Ga's first electron affinity is 29 kJ/mol. What is the first electron affinity of Ge? It is 119 kJ/mol. The first electron affinity of As is 78 kJ/mol. Se has a first electron affinity of 195 kJ/mol. In the gas phase, Br has a first electron affinity of 325 kJ/mol as a free atom. What is the first electron affinity of Kr? It is zero or negative, since the atom doesn't bind an extra electron.